DFT results

Ir2AgRu4 [Imm2, #44] (external pressure of 6 GPa) was studied in r2SCAN, where its cell volume per atom equals 14 Å³/atom.

BaIrO3 [P63mc] was studied in HSE06, where its calculated band gap equals 0.0 eV. Measurements on BaIrO3 (9R, C2/m) find an optical gap of 0.15 eV (single crystal, approximate, gap opening below the 180 K magnetic transition).

CoIr6Ga5 [Immm, #71] was studied in r2SCAN, where its nearest-neighbour Ir–Ga distance equals 2.56 angstrom and its nearest-neighbour Co–Ir distance equals 2.62 angstrom.

Tl2HgCl8 [C2/m, #12] (orbitals: Cl Hg Tl) was studied in r2SCAN+rVV10, where its exfoliation energy normalised by in-plane area equals 11.3 meV/Å^2, its relative Cl-s weight at the valence band edge of the isolated layer equals 0.00 %, its relative Cl-p weight at the valence band edge of the isolated layer equals 86 %, its relative Hg-s weight at the valence band edge of the isolated layer equals 0.00 %, its Hg d character at the valence band maximum of the free-standing monolayer equals 13 % and its relative Tl-s weight at the valence band edge of the isolated layer equals 0.00 %.

La2CdIn5 [I4/mmm, #139] was studied in r2SCAN, where its bare intraband plasma frequency ħω_p equals 4.84 eV, its ħω of the lowest plasmon equals 11.71 eV, its −ε1/ε2 at 633 nm equals 0.95, its solar absorptance αs (opaque) equals 29 %, its visible light transmission (VLT) through a 10 nm film equals 24 % and its hyperbolic spectral bandwidth Δ(ħω) equals 0.00 eV.

WGeAs [C2/m, #12] was studied in r2SCAN, where its ε″ (interband, 3 eV) equals 18 and its ε″ (interband, 5 eV) equals 19.

MgAg4 [I4/m, #87] was studied in r2SCAN, where its calculated band gap equals 0.0 eV.

Ba2CrPuO6 [Fm-3m, #225] was studied in r2SCAN+U, where its energy above hull (E_hull) equals 10 meV atom⁻¹ and its theoretical density equals 7.77 g/cm³.

Ti4CrBi2 [I4/mcm, #140] was studied in r2SCAN, where its net magnetic moment μ equals 0.0 μ_B/atom.

Within r2SCAN, La3CS2 [C2/c] is found to have an absorption cross section per unit volume of a small sphere in water from 400 to 700 nm of 13 μm²/μm³ and an absorption cross section per unit volume of a small sphere in water from 700 to 1350 nm of 16 μm²/μm³.

tricalcium uranate [R-3, #148] (T = 600 K) was studied in r2SCAN, where its intragranular κ_lat along the a axis (grain size 100 nm) equals 2.6 W/(m K), its lattice thermal conductivity κL of an individual 100 nm crystallite along the b axis equals 2.6 W/(m K) and its κL along c in a single 100 nm grain equals 2.4 W/(m K).

Within r2SCAN, Na3Cr2ZrS6 [C2/m] is found to have a Fermi-level DOS projected onto Cr 3d orbitals (per eV per Cr atom) of 1.23, a Fermi-level DOS projected onto Zr 4d orbitals (per eV per Zr atom) of 0.59 and a Fermi-level DOS projected onto S 3p orbitals (per eV per S atom) of 0.20.

Within HSE06, Ag on In's site in Ag2InGaSe4 [I-4] is found to have a (2-/-) CTL above the VBM of 0.82 eV and a (2-/-) CTL below the CBM of 0.36 eV.

Within r2SCAN, ordered K0.75Li0.25Si [Pnma, #62] is found to have an rms displacement of Si along the a axis at 298 K of 0.137 angstrom, a b-axis RMS displacement of Si at 298 K of 0.157 angstrom and an rms displacement of Si along c at 298 K of 0.145 angstrom.

Tl4H4TeSe3 [P1, #1] was studied in N12, where its electron effective mass m* equals 0.22 m₀.

tantalum pentafluoride [C2/m, #12] was studied in r2SCAN + SOC, where its SOC-corrected r2SCAN band gap equals 6.28 eV.

Within r2SCAN, YBiO4 [I41/amd, #141] ((001) in-plane biaxial strain of -0.8%) is found to have a lattice parameter a of 7.254 angstrom, a unit cell dimension c of 7.033 angstrom, a theoretical density of 6.496 g/cm³, an average nearest-neighbour interatomic distance of 2.042 angstrom, a shortest O–X distance (X in the first shell) of 1.995 angstrom and a longest O bond length in the first coordination shell of 1.995 angstrom.

Fd-3m LaPt2(111) on P63/mmc BaNiO3(10-10) was studied in r2SCAN+rVV10, where its shortest distance across the interface equals 2.20 angstrom and its interface dipole potential equals 0.58 eV.

Within r2SCAN, Sc3HfSn2C2 [P3m1, #156] is found to have a B0 of 111 GPa.

Within PBEsol, Rb2SF4Br2 [I4/mmm, #139] is found to have a softest optical mode frequency at q = 0 (negative if unstable) of 15.37 1/cm, a relative permittivity εr (electronic contribution, averaged over directions) of 4.023 and a n∞ (orientational average) of 2.006.

Within r2SCAN, PdPtB [Pmn21, #31] is found to have a 11 component of the elastic stiffness tensor in Voigt notation of 292 GPa, a 12 component of the elastic stiffness tensor in Voigt notation of 172 GPa, a 13 component of the elastic stiffness tensor in Voigt notation of 151 GPa, a 22 component of the elastic stiffness tensor in Voigt notation of 245 GPa, a 23 component of the elastic stiffness tensor in Voigt notation of 204 GPa and a 33 component of the elastic stiffness tensor in Voigt notation of 247 GPa.

Within r2SCAN, Ni2CoSbO6 [P1, #1] is found to have a ⟨μ_spin(Co)⟩ including induced moments of 3.72 μ_B.

Na4SrCl6 [Cmcm, #63] was studied in r2SCAN, where its cell volume per atom equals 24 Å³/atom.

Within r2SCAN, CoNi5 [P4/mmm, #123] is found to have an unscreened plasma frequency of 6.95 eV, a root-mean-square Fermi velocity of 4.32 ×10⁵ m/s, a bulk resistivity × electron mean free path of 5.83 ×10⁻¹⁶ Ω m², a minimum plasma frequency of 6.59 eV, a largest intraband plasma frequency of 7.12 eV and a resistivity × MFP along the best axis of 5.06 ×10⁻¹⁶ Ω m².

The 193Ir Mössbauer effect in ZnIrCl6 [C2, #5] was studied in r2SCAN+rVV10, where its isomer shift at Ir nuclei with respect to a metallic Ir absorber equals -1.12 mm/s.

Ba4Sb2O9 [P63/m] was studied in r2SCAN, where its electron effective mass for density of states calculations equals 0.44 m₀, its electron effective density of states (Nc) at 300 K equals 7.3e+18 per cm³, its energy separation between the two lowest conduction bands equals 0.63 eV, its hole eff. mass equals 4.6 m₀, its m*_DOS,h equals 14 m₀ and its effective valence band density of states (300 K) equals 1.3e+21 per cm³.

NiAs-type IrSb was studied in r2SCAN, where its shear modulus equals 66.9 GPa, its Young's modulus of elasticity equals 178 GPa, its Poisson coefficient equals 0.33, its theoretical density equals 13.3 g/cm³, its bulk modulus of elasticity equals 178 GPa and its universal anisotropic index equals 0.60.

Within r2SCAN+U, the (10-2) surface of Cs2Fe(SO4)2·6H2O [P21/c] (ending in H (out of OH) over O, 2 H, H, O (out of OH) and OH) is found to have a surface energy per unit area of 0.3 J m⁻².

Within r2SCAN, petedunnite (CaZnSi2O6) [C2/c, #15] (T = 600 K) is found to have a phonon thermal conductivity of 3.1 W/(m K), an isotopically pure κph of 3.1 W/(m K), a lattice thermal conductivity at a crystallite size of 100 nm of 2.8 W/(m K), a thermal diffusivity of the lattice of 0.93 mm²/s, a CV per unit volume of 3.29 MJ/(m³ K) and a heat-capacity-weighted anharmonic linewidth-to-frequency ratio in percent of 4.1.

Within PBE0, a zirconium–fluorine defect pair (ZrSi–FO) in alpha-quartz silica [P3221, #154] is found to have a pairing energy (F_O^{+} + Zr_Si^{0} -> (F_O–Zr_Si)^{+}, positive if bound) of 1.06 eV and a pairing energy (F_O^{-} + Zr_Si^{0} -> (F_O–Zr_Si)^{-}, positive if bound) of 0.92 eV.

Within r2SCAN, CuMnZrS4 [Imma, #74] (remark: metallic, and in good metals electrons carry most of the heat) is found to have a Pugh's ratio B/G of 2.84, a compressional wave velocity of 5.37 km s⁻¹, a vt of 2.63 km s⁻¹, an average acoustic velocity of 2.96 km s⁻¹, a Debye temperature of 329 K and a minimum phonon thermal conductivity of 0.83 W/(m K).

fcc Ir [Fm-3m] was studied in LDA, where its G_iso equals 251 GPa, its isotropic modulus of elasticity E equals 625 GPa, its orientation-averaged Poisson's ratio equals 0.245, its C11 equals 673 GPa, its C12 equals 275 GPa and its C13 equals 275 GPa. When it is measured, the shear modulus is 209 GPa (fcc), the Young's modulus is 524 GPa (annealed), the Poisson's ratio is 0.26 (fcc, 293 K), the C11 is 600 GPa (fcc, 298 K, adiabatic) and the C12 is 252 GPa (0 K).